Calculated properties

[DFT-PBEsol] trigonal NaSr2N (P-3m1): atomic volume = 30.8 Å^3/atom
[PBE disordered spins, mean field] rhombohedral Mn2GeSiTe6 (R3), transition: Curie: TC^MFA (disordered spins) = 327 K
[DFT-HSE06] InTe (R-3m): theoretical band gap = 1.21 eV [observed: InTe (tetragonal TlSe-type, I4/mcm): band gap 0.4 eV (77 K, scanning tunnelling spectroscopy)]
[DFT-r2SCAN] tetragonal VRe2Si2 (P4/mmm) (remark: the magnetic order is undecided): magnetization M = 0.01 μB/atom
[MACE-MPA-0 (machine-learned potential)] trigonal Ru2IrNi (P3m1): frequency of the lowest Γ-point optical mode (negative values denote imaginary frequencies) = 97.59 cm⁻¹
[DFT-r2SCAN] Hf6FeSb2 (P-62m): formation enthalpy = -0.44 eV per atom
[PET-OMAD-S (machine-learned potential)] hexagonal Rh3Cu (P-6m2): frequency of the lowest Γ-point optical mode (negative values denote imaginary frequencies) = 98.98 cm⁻¹
[r2SCAN+U] orthorhombic Zn2FeO3 (Cmc21): theoretical Eg (direct) = 0.23 eV
[r2SCAN+rVV10 with independent particles and r2SCAN+rVV10's gap] Li4CdP2 (R3m): IPA optical dielectric constant = 8.65, spread in the absorption edge across light polarizations = 0.14 eV
[DFT-PBEsol] B2 LuAu: atomic volume = 21.0 Å^3/atom [observed: volume 21.35 Å³/atom (diffraction)]
[DFT-r2SCAN] monoclinic Li2PdF5 (C2/c): atomic volume = 10.9 Å^3/atom
[PBE+D3(BJ)] InGaSSe, 2D form (remark: doubtful): valence band maximum below the vacuum level = 5.89 eV
[DFT-HSE06] GaAlO3 (Pna21): theoretical Eg (direct) = 5.44 eV [observed: GaAlO3 (alloy, R-3c): band gap 6.45 eV (film, XPS energy-loss onset)]
[a learned potential, quasi-harmonic to first order, on a structure that the potential relaxed and DFT didn't] cubic Rh3In3Ge4 (Im-3m): average linear thermal expansion coefficient at 300 K (machine-learning potential) = 10.4 10⁻⁶/K, linear thermal expansivity α averaged over 300–1000 K with a machine-learned force field = 10.8 10⁻⁶/K, thermodynamic Grüneisen parameter at 300 K computed with a machine-learned interatomic potential = 1.70, thermal pressure coefficient at 300 K from a machine-learning potential = 3.77 MPa/K, axial thermal expansivity along a at T = 300 K using a machine-learned force field = 10.4 10⁻⁶/K, linear thermal expansivity parallel to b at T = 300 K (machine-learned force field) = 10.4 10⁻⁶/K
[r2SCAN+rVV10] trigonal LiTe2 (P-3m1): formation enthalpy = -0.27 eV per atom
[DFT (LDA)] HfSeTe (P-3m1), sheet, 1 layer: cleaving energy = 0.32 J/m^2
[DFT-PBE] hexagonal titanium orthosilicate (TiSiO4) (P-6m2), +1% uniaxial strain along [11-20], other dimensions held: frequency of the lowest Γ-point optical mode (negative values denote imaginary frequencies) = 21.70 cm⁻¹, ε∞ (isotropic average) = 2.602, n∞ (orientational average) = 1.613
[r2SCAN+D3(BJ)] InGaS3 (R3c): theoretical band gap = 0.93 eV [observed: InGaS3 (P61): band gap 2.73 eV (imaging spectroscopic ellipsometry)]
[DFT-HSE06] tetragonal calcium thioaluminate (CaAl2S4) (I-4): theoretical band gap = 5.11 eV [observed: CaAl2S4 (Fddd): band gap 4.83 eV (single crystal, 13 K, optical absorption)]
[DFT-r2SCAN] Mn3Mo2O8 (P1): theoretical band gap = 0.15 eV
[DFT-r2SCAN] hexagonal LuMnGa (P-62m): magnetization M = 0.00 μB/atom
[PET-OMAD-S (machine-learned potential)] cubic Li2AgAl (F-43m): Hill shear modulus = 26.63 GPa, E_Hill = 68.35 GPa, single-crystal elastic constant C11 = 67.36 GPa, single-crystal elastic constant C12 = 45.10 GPa, single-crystal elastic constant C44 = 47.12 GPa, Hill-averaged Poisson ratio = 0.283
[DFT-PBEsol] tetragonal zirconia: frequency of the lowest Γ-point optical mode (negative values denote imaginary frequencies) = 115.1 cm⁻¹, average κL at 300 K = 5.521 W/(m·K), lattice contribution to the thermal conductivity normal to the c axis at 300 K = 6.149 W/(m·K), κL along the c axis at 300 K = 4.264 W/(m·K), average κL at 300 K (isotopically pure) = 5.541 W/(m·K) [observed: thermal conductivity 2.3 W/(m K) (TZP ceramic), thermal conductivity 2.5 W/(m K) (tetragonal, ceramic, 293 K, Y2O3-stabilised (Y-TZP))]
[r2SCAN+rVV10] CuPO2F2 (C2/m): magnetization M = 0.00 μB/atom